Calculated properties

Formula, Space group, Case, Theory, Result, lab value
rhodium, "Fm-3m, No. 225", -, DFT-LDA, length of lattice vector a 3.754 Å, a = 3.803 Å (fcc)
VWZn, P3m1, +1% biaxial strain in the (11-20) plane, r2SCAN meta-GGA, length of lattice vector a 4.428 Å; c-axis lattice parameter 2.593 Å; ρ 11.42 g/cm^3; average nearest-neighbor distance 2.593 Å; shortest center-to-vertex distance in the Zn coordination polyhedron 2.593 Å; longest Zn–X distance (X = first-shell neighbor) 3.121 Å, -
Ru2Co2Cu, "I4mm, No. 107", -, GGA-PBEsol, length of lattice vector a 2.563 Å; c-axis lattice parameter 17.84 Å; ρ 10.87 g/cm^3; average nearest-neighbor distance 2.489 Å, -
Pd2NiSn4, "R-3m, No. 166", +3% [1-100] uniaxial strain, r2SCAN meta-GGA, length of lattice vector a 4.288 Å; ρ 8.693 g/cm^3; average nearest-neighbor distance 2.640 Å; average strain perpendicular to the loading direction -1.114 %, -
Ir7Ni3, C2/m, +0.75% biaxial strain in the (001) plane, GGA-PBEsol, length of lattice vector a 13.62 Å; lattice constant b 3.778 Å; c-axis lattice parameter 5.269 Å; ρ 19.08 g/cm^3; average nearest-neighbor distance 2.609 Å; shortest center-to-vertex distance in the Ir coordination polyhedron 2.597 Å, -
Mg2Zn3CdS2Se4, "P1, No. 1", "biaxial ε∥ = -4.5%, (100) plane", HSE06 hybrid DFT, length of lattice vector a 6.888 Å; lattice constant b 6.726 Å; c-axis lattice parameter 6.745 Å; ρ 4.519 g/cm^3; average nearest-neighbor distance 2.379 Å; shortest center-to-vertex distance in the Mg coordination polyhedron 2.387 Å, -
Hf4BP3, Pm-3m, at 6 GPa, r2SCAN meta-GGA, length of lattice vector a 5.073 Å; ρ 10.40 g/cm^3; average nearest-neighbor distance 2.536 Å; shortest center-to-vertex distance in the P coordination polyhedron 2.536 Å; longest P–X distance (X = first-shell neighbor) 2.536 Å; volume change -3.432 %, -
GaS, R3m, +1.5% biaxial strain in the (0001) plane, r²SCAN+D3(BJ), length of lattice vector a 3.630 Å; c-axis lattice parameter 23.02 Å; ρ 3.859 g/cm^3; average nearest-neighbor distance 2.342 Å; shortest center-to-vertex distance in the Ga coordination polyhedron 2.342 Å; longest Ga–X distance (X = first-shell neighbor) 2.435 Å, "unstrained GaS (3-layer polytype, R3m): a = 3.601, c = 23.38 Å (powder, X-ray diffraction); unstrained GaS (P63/mmc): density = 3.86 g/cm³ (298 K)"
rubidium iron molybdate, "P-3m1, No. 164", -, B3LYP, length of lattice vector a 5.735 Å; c-axis lattice parameter 7.868 Å, "a = 5.69, c = 7.48 Å"
FeCo3Ni3, "P63/m, No. 176", "biaxial ε∥ = -3.6%, (0001) plane", GGA-PBEsol, length of lattice vector a 6.278 Å; c-axis lattice parameter 4.068 Å; ρ 9.773 g/cm^3; average nearest-neighbor distance 2.356 Å; shortest center-to-vertex distance in the Co coordination polyhedron 2.345 Å; longest Co–X distance (X = first-shell neighbor) 2.459 Å, -
Mn2IrCo2PtAl2, "P-4m2, No. 115", -, r2SCAN meta-GGA, length of lattice vector a 4.188 Å; c-axis lattice parameter 5.914 Å; ρ 10.71 g/cm^3; average nearest-neighbor distance 2.557 Å, -
YScAu2Cd2, "P4/mmm, No. 123", -, r2SCAN meta-GGA, length of lattice vector a 3.683 Å; c-axis lattice parameter 9.271 Å; ρ 9.936 g/cm^3; average nearest-neighbor distance 3.003 Å; shortest center-to-vertex distance in the Au coordination polyhedron 2.986 Å; longest Au–X distance (X = first-shell neighbor) 3.683 Å, -